| Formula | Symmetry | System | Functional | Remark | Result | measured |
|---|---|---|---|---|---|---|
| ZnAl$_2$SnN$_4$ | P$\bar{4}$2m | - | r²SCAN | - | ρ$_{calc}$ 5.16 g/cc; energy above the convex hull of competing phases 34 meV per atom; cohesive energy 4.71 eV/atom | - |
| Al$_3$Ag/a-Al$_2$O$_3$ interface | - | - | r2SCAN with HSE06 band edges | a learned potential made the glass; doubtful | hole Schottky barrier 4.586 eV | - |
| Nb$_4$InB$_2$S | P$\bar{6}$m2 | - | r²SCAN | metallic, and in good metals electrons carry most of the heat | Pugh's ductility index (B/G) 1.48; longitudinal speed of sound 6.57 km s⁻¹; transverse speed of sound 3.92 km s⁻¹; mean acoustic wave velocity 4.34 km s⁻¹; θ$_{Debye}$ 519 K; κ$_{min}$ 1.3 W m⁻¹ K⁻¹ | - |
| ordered W$_{0.5}$Mo$_{0.5}$Se$_2$ | P$\bar{6}$m2 | carriers: electrons | PBEsol, with HSE06's band energies | - | acoustic-mode share of the resistance to electron transport, to the nearest 5 percent 30 %; electron density-of-states effective mass (HSE06) 1.38 m_e | - |
| SiGe (110) with a Pt overlayer | - | - | r2SCAN with HSE06 band edges | - | electron Schottky barrier 0.934 eV; hole Schottky barrier 0.100 eV | - |
| LiClO$_4$·H$_2$O | C2/c | - | r²SCAN | - | bulk modulus B 29 GPa | - |
| Rb$_2$Li$_5$B$_7$O$_{14}$ | Ama2 | - | r²SCAN | - | distance to the convex hull 0.0 meV per atom; cohesive energy 5.83 eV/atom; ρ$_{calc}$ 2.75 g/cc | - |
| Sc$_2$AgZn$_2$ | P4/mbm | - | r²SCAN | - | ε$_2$^inter(0.5 eV) 52; ε$_2$^inter(0.75 eV) 35; ε$_2$^inter(1 eV) 20; ε$_2$^inter(1.25 eV) 22; ε$_2$^inter(1.5 eV) 25; ε$_2$^inter(2 eV) 11 | - |
| Zr$_3$Zn$_2$Al | Cmmm | - | r²SCAN | - | average atomic basin volume of zirconium from Bader analysis 17.2 Å^3; average atomic basin volume of zinc from Bader analysis 19.6 Å^3; average atomic basin volume of aluminum from Bader analysis 21.4 Å^3 | - |
| Zn3InAlO6 | R3m | - | r²SCAN | - | largest component of the Pockels tensor 0.89 pm/V; largest product of the cubed refractive index and the Pockels coefficient 6.58 pm/V; largest electro-optic n³r normalised to the permittivity along the field 0.66 pm/V | - |
| Ca2Pd3Ag14 | R-3m | - | r²SCAN | - | formation energy per atom -0.16 eV/atom | - |
| ordered Mg$_{0.2}$Cd$_{0.2}$Hg$_{0.6}$S | R3m | - | PBEsol | without LO-TO splitting | maximum zone-center phonon frequency (no LO-TO splitting) 352 cm-1 | - |
| Sr$_2$Bi$_2$Te$_5$ | P$\bar{3}$m1 | - | r2SCAN+rVV10 | - | layer exfoliation energy 18.4 meV/Å^2; E$_{exf}$ 36 meV per atom; ionization potential (IP) of the isolated layer 5.95 eV | - |
| PrPdSb$_2$ | P4/nmm | - | r2SCAN+rVV10 | metallic, and in good metals electrons carry most of the heat | Pugh's ductility index (B/G) 2.23; longitudinal speed of sound 3.81 km s⁻¹; transverse speed of sound 2.02 km s⁻¹; mean acoustic wave velocity 2.26 km s⁻¹; θ$_{Debye}$ 230 K; κ$_{min}$ 0.51 W m⁻¹ K⁻¹ | - |
| K2NiF4-type Sr$_2$MnO$_4$ | - | - | PBEsol+U, of the electrons alone, at long wavelengths | - | birefringence δ 0.250; refractive index 2.504 | - |
| YBr$_2$Cl | P1 | on the lattice of ScBr2Cl | r2SCAN+D3(BJ) | without LO-TO splitting | maximum zone-center phonon frequency (no LO-TO splitting) 288 cm-1 | - |
| Rb$_4$Ac$_3$PuTe$_8$ | R$\bar{3}$m | - | r2SCAN+rVV10 | - | site-projected magnetic moment of Pu 5.00 μ_B | - |
| ordered Sr$_{0.25}$Ca$_{0.75}$F$_2$ | Pm$\bar{3}$m | - | r²SCAN | - | η$_Q$(F) 0.00 | - |
| Ac$_2$CrAlO$_6$ | P4/mmm | - | AM05 | not the ground state | mean atomic volume 11.7 A^3/atom | - |
| BaGa$_2$GeS$_6$ | P1 | - | r²SCAN | - | largest component of the Pockels tensor 4.88 pm/V; largest product of the cubed refractive index and the Pockels coefficient 58.6 pm/V; largest electro-optic n³r normalised to the permittivity along the field 4.53 pm/V | - |
| KSb$_5$O$_{12}$ | R3m | - | r²SCAN | - | calculated band gap E$_g$ 2.53 eV | - |
| NpO$_2$Br$_2$ | I4/mmm | - | HSE06 | - | calculated band gap E$_g$ 1.90 eV | - |
| CaTe (100)/BaSnO$_3$ (100) | - | - | r2SCAN+rVV10 | - | work of separation (WoS) 0.98 J/m^2; shortest interatomic distance across the interface 2.32 Å; interfacial dipole shift 0.29 eV | - |
| C$_{10}$H$_8$BrNO$_2$ | P$\bar{1}$ | - | r2SCAN+rVV10 | - | mean atomic volume 10.3 A^3/atom | volume = 10.94 Å³/atom (diffraction) |
| Ca$_3$SbN(110) slab | Pm$\bar{3}$m | - | r²SCAN | may be polar | γ$_{surf}$ 1.69 J/m^2 | - |
| SnB$_2$O$_3$F$_2$ | P31m | - | r2SCAN+rVV10 | - | electron effective mass 1.10 m_e | - |
| Cs$_2$HfF$_6$ | P$\bar{3}$m1 | - | PBEsol | the highest polar mode's | Γ-point TO mode frequency 461 cm-1 | - |
| MnFe$_2$Rh$_9$ | P4/mmm | - | r²SCAN | - | Fermi-level density of states 0.91 per eV per atom | - |
| C$_{18}$H$_{18}$N$_2$O | P$\bar{1}$ | - | HSE06 | - | calculated band gap E$_g$ 3.37 eV | - |
| Sr$_2$CdPd$_4$Sb$_3$ | P$\bar{4}$m2 | - | PBEsol | doubtful | density of states within about 0.2 eV of the Fermi energy 0.418 states/eV per atom | - |
| Tl$_2$Cu$_3$PdF$_{12}$ | C2 | - | r2SCAN+U | - | mean atomic volume 15.7 A^3/atom | - |
| Ca$_4$ScTe$_5$ | I4/mmm | - | r2SCAN+rVV10 | - | formation energy per atom -1.76 eV/atom | - |